1. zinc blende ZnS (#216), at 5 GPa: GGA-PBEsol (remark: doubtful) mean linear expansion coefficient α at 300 K 3.711 10⁻⁶/K [experimental value: ZnS (sphalerite, F-43m) at ambient pressure: linear thermal expansion coefficient 6.7 10⁻⁶/K (313 K)]
2. Ba (Fm-3m): GGA-PBEsol (remark: doubtful) mean linear expansion coefficient α at 300 K 16.68 10⁻⁶/K, thermodynamic Grüneisen parameter γ_th at 300 K 0.567 [experimental value: Ba (Im-3m): linear thermal expansion coefficient 20.6 10⁻⁶/K (298 K, CRC Handbook value); Ba (bcc, Im-3m): Grüneisen parameter 0.86]